Calculated properties

| Formula | Symmetry | Method | Remark | Result | experiment |
|---|---|---|---|---|---|
| F6Ni2Pd | P-31m | HSE06 | - | calculated direct gap E_g^dir 4.14 eV | - |
| InMg2NaSe4 | I-42m | HSE06 | - | calculated direct gap E_g^dir 3.02 eV; calculated band-gap energy (incl. SOC) 2.89 eV; calculated minimum direct band gap with spin-orbit coupling 2.89 eV | - |
| BaCa2O4Zn | Cmcm | HSE06 | - | calculated direct gap E_g^dir 4.82 eV; calculated band-gap energy (incl. SOC) 4.71 eV | - |
| ordered Rb1.5Li0.5UTe3 | C2/m | HSE06 | - | calculated direct gap E_g^dir 1.92 eV | - |
| CdZnSe2 | I-42d | HSE06 | - | calculated direct gap E_g^dir 1.86 eV | CdZnSe2 (alloy, F-43m): band gap = 2.1 eV (experimental value quoted from Adachi's 2009 compilation) |
| vanadyl arsenate | Pnma | GW (G0W0 from r2SCAN) | - | calculated direct gap E_g^dir 3.96 eV; spectral weight of the quasiparticle peak at the VBM 0.72; quasi-particle pole strength at the conduction band bottom 0.71; calculated band-gap energy (incl. SOC) 3.96 eV; calculated minimum direct band gap with spin-orbit coupling 3.96 eV | - |
| AtGaNiO6 | P-31c | HSE06 | - | calculated direct gap E_g^dir 2.12 eV; calculated band-gap energy (incl. SOC) 1.84 eV | - |
| GdO6SbTi | P312 | r²SCAN | - | calculated direct gap E_g^dir 3.47 eV; calculated band-gap energy (incl. SOC) 3.36 eV | - |
| half-Heusler NbRuSb | - | HSE06 | - | calculated direct gap E_g^dir 2.33 eV | - |
| Pr3Rb3S8Zr | R-3m | HSE06 | 4f levels left out | calculated direct gap E_g^dir 2.71 eV | - |
| Ba2S2SiTe2 | P21/m | HSE06 | - | calculated direct gap E_g^dir 2.14 eV; calculated band-gap energy (incl. SOC) 2.06 eV | - |
| Sr2CePaAs4 | P2/m | HSE06 | - | calculated direct gap E_g^dir 0.76 eV | - |
| MgMo3S4 | P-1 | GW (G0W0 from r2SCAN) | - | calculated direct gap E_g^dir 1.82 eV; spectral weight of the quasiparticle peak at the VBM 0.75; quasi-particle pole strength at the conduction band bottom 0.75; calculated band-gap energy (incl. SOC) 1.72 eV; calculated minimum direct band gap with spin-orbit coupling 1.82 eV | - |
| BaCaMgP2 | Cmc21 | HSE06 | - | calculated direct gap E_g^dir 1.63 eV; calculated band-gap energy (incl. SOC) 1.42 eV | - |
| GaO3Si | P-31m | r2SCANh | - | calculated direct gap E_g^dir 5.46 eV; theoretical density 4.27 g/cm³; decomposition energy (negative if stable) 56 meV atom⁻¹ | - |
| potassium tetrafluorochlorate | I4/mcm | HSE06 | - | calculated direct gap E_g^dir 5.56 eV; calculated band-gap energy (incl. SOC) 5.51 eV | - |